compound & space group & system & functional & remark & result & measured \\
\hline
CaBe₂P₂ & P-3m1, No. 164 & - & r2SCAN+rVV10 & without LO-TO splitting & highest zone-center phonon 527 cm⁻¹ & - \\
orthorhombic cesium lead tribromide & - & - & r2SCAN+rVV10 & - & density 5.23 g/cm³; energy above competing phases -3 meV/atom; cohesive energy 3.16 eV/atom & density 4.86 g/cm³ (orthorhombic) \\
Na₄TaO₄Cl & C2/c, No. 15 & - & DFT-PBE & - & formation energy -2.15 eV per atom & - \\
K2Be2O3 & P21/c & - & DFT (r2SCAN) & - & calculated band gap 4.03 eV & - \\
Fe(OH)₂F & C2, No. 5 & - & BEEF-vdW & - & formation energy -1.33 eV per atom & - \\
RbCl₃ & Pnma, No. 62 & - & r2SCAN+rVV10 & - & formation energy -1.30 eV per atom & - \\
CsRhAuAs & P4/nmm, No. 129 & - & anisotropic Eliashberg theory in PBEsol & - & superconducting temperature by anisotropic Eliashberg theory 0.0 K & - \\
LaLuF₆ & P-6, No. 174 & - & DD-r2SCANH with spin-orbit coupling & - & calculated band gap 13.02 eV & - \\
LiSr₂Ir₃ & R-3m, No. 166 & - & DFT (r2SCAN) & - & density 10.82 g/cm³; cohesive energy 4.71 eV/atom; states at Fermi level 0.41 per eV per atom & - \\
zinc-blende cadmium telluride & - & - & DFT-PBEsol & - & Poisson's ratio (Hill average) 0.349; longitudinal speed of sound in a polycrystal 3.232 km/s; transverse speed of sound in a polycrystal 1.557 km/s; elastic Debye temperature 160.3 K & Poisson's ratio 0.41 (zincblende), longitudinal speed of sound 3.35 km/s (zincblende), transverse speed of sound 1.7 km/s (zincblende, 300 K), Debye temperature 164 K (sphalerite, 0 K) \\
RbKPtP₂ & Cmcm, No. 63 & element: Rb & r2SCAN+rVV10 & - & lowest frequency by r2SCAN with dispersion forces among the optical phonons at the zone's centre and the waves that double the cell 32 cm⁻¹ & - \\
SnSi5Ge6 & P3m1 & neutral Ge vacancy (site 5 of 6), 48-atom cell & B3LYP & doubtful: the moment doesn't fit the electron count, so bands are partly filled on this k-mesh & calculated gap between filled and empty levels 0.000 eV; net spin moment of the cell 0.983 μB; largest spin moment on one atom 0.118 μB & - \\
manganese monosulfide (MnS) & R-3m, No. 166 & neutral S vacancy (V_S), 28-atom cell & r2SCAN+rVV10 & - & net spin moment of the cell 0.000 μB; largest spin moment on one atom 4.287 μB & - \\
SrGeI₄ & P2₁/m, No. 11 & - & DD-r2SCANH with spin-orbit coupling & - & calculated band gap 3.47 eV & - \\
Rh3Te2 & Cmcm & double counting: fixed, kelvin: 600 & PBEsol+DMFT at 600 K with a fixed double counting, paramagnetic & - & paramagnet's gap by DMFT 0.0 eV; mass enhancement by DMFT 1.2; electronic heat capacity coefficient γ by DMFT, per formula unit 8.4 mJ/(mol K²); paramagnet's largest lasting local moment along one axis by DMFT 0.1 μB; largest instantaneous local moment along one axis by DMFT 1.18 μB & - \\
Mn₃Ni₈Cu₂Ga₃ & P4/mmm, No. 123 & - & DFT (r2SCAN) & - & largest atomic moment 3.65 μB; magnetisation 0.90 T; size of the spin polarisation at Fermi level 4 %; lead of parallel spins over the best other order 48.9 meV per magnetic atom & - \\
MnNiCuGe₂ & Pmma, No. 51 & - & DFT (r2SCAN) & - & magnetic moment 0.73 μB per atom & - \\
KZnSb & P-6m2, No. 187 & +3% biaxial strain in the (0001) plane & DFT-PBEsol & - & volume 32.4 Å³ per atom & unstrained KZnSb (P63/mmc): volume 31.24 Å³/atom (diffraction) \\
Ag2O & P3121 & - & DFT-PBE & - & magnetic moment 0.00 μB per atom & - \\
TcIr & Pmma & - & DFT (r2SCAN) & - & density 17.12 g/cm³; cohesive energy 7.02 eV/atom; states at Fermi level 0.604 per eV per atom & - \\
SnBrF & P2₁2₁2₁, No. 19 & - & r2SCAN+rVV10 & - & density 4.64 g/cm³; cohesive energy 3.54 eV/atom & - \\
hexagonal Na3P & P63/mmc & -1% biaxial strain in the (0001) plane & DFT (r2SCAN) & - & volume 22.8 Å³ per atom & unstrained Na3P (P63/mmc): volume 23.32 Å³/atom (165 K, diffraction) \\
K₂PdTe & Cmcm, No. 63 & - & DFT (r2SCAN) & - & magnetic moment 0.00 μB per atom & - \\
diamond cubic silicon & - & at 2 GPa & GW (G0W0@PBE) & - & calculated band gap 1.03 eV & Si (diamond cubic, Fd-3m) at ambient pressure: band gap 1.1 eV \\